DFT results

HSE gives Ce3 La2 N6 Y1 (C2/m, No. 12) a theoretical band gap E_g of 0.00 eV.

HSE gives B19 TiPd a theoretical band gap E_g of 0.00 eV.

r2SCAN+rVV10 gives Cs4 O5 Pa1 (I4, No. 79) a theoretical band gap E_g of 0.00 eV.

r2SCAN+SOC predicts that L12 ZrAl3 (Pm-3m, No. 221) has a theoretical band gap E_g of 0.00 eV. In the lab, ZrAl3 (tetragonal, I4/mmm) shows a band gap of 0 eV (a metal, no gap).

GGA-PBEsol gives Cs1 Hg1 Na1 Se2 (I-4m2, No. 119) a theoretical band gap E_g of 0.52 eV.

HISS gives ScNbO4 (C2/m) a theoretical band gap E_g of 5.60 eV. Experiment gives ScNbO4 (monoclinic wolframite-type, P2/c) a band gap of 4.8 eV (powder, UV-vis diffuse reflectance).

HSE predicts that B3N3H6 (P43212) has a theoretical band gap E_g of 6.27 eV.

HSE gives Cu1 Fe1 O2 (P4_2/mmc, No. 131) a theoretical band gap E_g of 2.50 eV. Experimentally, Cu1 Fe1 O2 (R-3m) has an optical gap of 1.47 eV (at an unstated temperature).

CAM-B3LYP gives Ce1 P2 S7 Tl2 (P2_1/c, No. 14) (geometry optimized at the r²SCAN+rVV10 level) a theoretical band gap E_g of 5.97 eV.

GW (G0W0@PBE) predicts that tetragonal scheelite BiVO4 (I4_1/a, No. 88) has a theoretical band gap E_g of 3.37 eV.

G0W0 with spin-orbit coupling predicts that Ag2 Cd1 S2 Se2 Sn1 (C2, No. 5) has a theoretical band gap E_g of 0.98 eV.

GW (G0W0@r2SCAN) predicts that P2 Pd3 S8 (P-3m1, No. 164) has a theoretical band gap E_g of 2.64 eV. Measurements on P2 Pd3 S8 (P-3m1) find a band gap of 2.0 eV (trigonal layered kagome, single crystal, optical transmittance).